NbRhGa in No. 194 by r2SCAN -> interband ε_2 at 0.5 eV 22, interband ε_2 at 0.75 eV 17, interband ε_2 at 1 eV 33, interband ε_2 at 1.25 eV 58, interband ε_2 at 1.5 eV 46, interband ε_2 at 2 eV 25
Sr2BN2F in No. 62, neutral vacancy on the N sublattice (V_N), 4c site (0.32, 0.25, 0.73), under N-rich conditions by r2SCAN -> energy of formation with atoms fixed at their unrelaxed positions 4.27 eV, ΔM_net 1 μB
Sc2ReB6 in No. 55 by r2SCAN -> unscreened Drude plasma frequency ħω_p 2.45 eV, smallest principal value of unscreened ħω_p 1.52 eV, lowest plasmon energy 21.18 eV, absorptance averaged over the solar spectrum in the opaque limit 52 %, luminous transmittance T_lum for a 10 nm thin film 28 %, spectral extent of optical hyperbolicity 0.00 eV
AlB2-type TaB2 by vdW-DF2 -> isotropic shear modulus 150 GPa, tensile modulus (isotropic) 380 GPa, isotropic Poisson's ratio 0.266, second-order elastic constant C11 538 GPa, second-order elastic constant C12 119 GPa, second-order elastic constant C13 216 GPa; vs expt.: shear modulus 228 GPa (powder), Young's modulus 551 GPa (powder)
KRb3Sr4Bi4 in No. 107 by HSE06 -> calculated band gap 1.16 eV
Ti4In in No. 71 by r2SCAN -> principal EFG component V_zz at the In site 14.6 ×10²¹ V/m², In quadrupolar asymmetry parameter η_Q 0.45, size of the In NMR quadrupolar coupling C_Q 273 MHz, In NQR frequency ν_NQR (highest line) 44.8 MHz
Li3Sr2C6O6N6F in P63/m by r2SCAN -> hole polaron coupling constant (Froehlich alpha) 7.28, mean longitudinal optical phonon energy 54 meV
InSeS in P21/c by r²SCAN+rVV10 -> hole mass 23° off the a-axis 0.41 m0, hole effective mass at 15° from [101] 3.5 m0, hole effective mass along the b axis 7.5 m0
amorphous (MgO)0.494(SiO2)0.356(Al2O3)0.149 by a learned potential -> volumetric mass density 2.718 g/cc, atomic number density 81.172 atoms/nm³, mean coordination of the cations 4.414
NaPdZr2F11 in C2/m by r²SCAN shifted to the HSE06 gap -> direct-transition absorption onset at α = 1 × 10⁴ cm⁻¹ 4.46 eV, calculated absorption threshold measured from the band-gap energy 0.01 eV, direct-transition absorption onset at α = 10 × 10⁴ cm⁻¹ 4.50 eV, optical absorption coefficient for vertical transitions at a wavelength of 589 nm 0.00 per μm, limiting efficiency of a 0.5-micrometre-thick solar cell based on the direct absorption spectrum 0.0 %
PaNS in No. 129 by r2SCAN -> calculated band gap 0.24 eV
YSi2TaO8 in I-4 by r²SCAN+rVV10 -> directionally averaged hole effective mass (harmonic mean) 1.564 m0
D023-ZrGa3 by r2SCAN -> r.m.s. amplitude of thermal vibration of Zr along the c-axis at T = 298 K 0.065 Å, root mean square atomic displacement (Zr, ⊥ c, 298 K) 0.061 Å, r.m.s. amplitude of thermal vibration of Ga along the c-axis at T = 298 K 0.102 Å, root mean square atomic displacement (Ga, ⊥ c, 298 K) 0.084 Å
C15H11NO4 in No. 2 by r²SCAN+rVV10 -> per-atom electron population of the occupied N(2p) states 3.3, nitrogen 2p band centre (filled states only, valence band top at zero) -5.93 eV
Cs3RbTe2 in P-4m2 by PBEsol -> Debye temperature from elastic wave velocities 96.88 K
ZrNi3Ga2 in No. 194 by r2SCAN -> rigidity modulus 73 GPa, Young modulus 191 GPa
HgCdO2 in R-3m, at 600 K by r2SCAN -> C_V per unit volume 2.41 MJ/(m³ K), cubic anharmonic force as a percentage of the harmonic force at classical thermal displacements 29
CaAgIn in No. 44 by r2SCAN -> principal EFG component V_zz at the Ag site 8.60 ×10²¹ V/m², Ag quadrupolar asymmetry parameter η_Q 0.31, principal EFG component V_zz at the In site 3.45 ×10²¹ V/m², In quadrupolar asymmetry parameter η_Q 0.69, size of the In NMR quadrupolar coupling C_Q 64.3 MHz, In NQR frequency ν_NQR (highest line) 10.3 MHz
CrPO4 in No. 62 by r²SCAN+U -> elastic constant C11 309 GPa, elastic constant C12 93.9 GPa, elastic constant C13 101 GPa, elastic constant C22 193 GPa, elastic constant C23 60.5 GPa, elastic constant C33 208 GPa
Na2ErScTe4 in P2/m by r²SCAN+rVV10 -> energy separation between the two highest valence bands 0.00 eV
RbBe2BO3F2 in No. 155 by PBEsol -> average volume per atom 12.6 Å3/atom; vs expt.: volume 12.53 Å³/atom (293 K, diffraction)
Bi2TiO5 in Cmc21, (100) surface, ending in O over Bi, O and TiO, from the bulk band edges by r2SCAN -> surface electron affinity χ 4.35 eV
Zr2Fe3Ga4 in No. 69 by r2SCAN -> elastic constant C11 239 GPa, elastic constant C12 98.0 GPa, elastic constant C13 40.0 GPa, elastic constant C22 231 GPa, elastic constant C23 72.1 GPa, elastic constant C33 296 GPa
Hg3Zn2Se2Te3 in No. 44 by HSE06 -> calculated min. direct gap 0.346 eV, directionally averaged hole effective mass (harmonic mean) 0.089 m0
La2ReO5 in No. 87 by r2SCAN -> basal-plane hole effective mass 15 m0, c-axis hole effective mass 1.6 m0
La3Pd4Al4 in Immm by r2SCAN -> elastic constant C11 160 GPa, elastic constant C12 86.1 GPa, elastic constant C13 66.9 GPa, elastic constant C22 127 GPa, elastic constant C23 58.6 GPa, elastic constant C33 139 GPa
Ca2PtPd3Al4 in No. 115, neutral C at an interstitial site (C_i), periodic cell with 30 atoms by HSE06 -> DOS within ~0.4 eV of E_F 0.358 states/eV per atom
ScGaTe2 in No. 166 by r²SCAN+rVV10 -> distance between the nearest scandium and tellurium atoms 2.94 Å, distance between the nearest gallium and tellurium atoms 3.12 Å
CaY3Pt4Cd2 in No. 5 by PET-OMAD-S (machine-learned potential) -> average volume per atom 21.2 Å3/atom
HfS2/GeBi2Te4 bilayer by r²SCAN+rVV10 -> areal binding energy 14.05 meV/Å², d_interlayer 3.482 Å, interlayer dipole step 0.14 eV
ZrCo4Pt in No. 216 by r2SCAN -> σ_abs/V for a small spherical nanoparticle in water at λ = 400–700 nm 13 μm²/μm³, σ_abs/V for a small spherical nanoparticle in water at λ = 700–1350 nm 3.7 μm²/μm³
SrMg2Zr2O7 in No. 44, cell parameters taken from SrMg2Ti2O7 by HSE06 -> calculated band gap 5.07 eV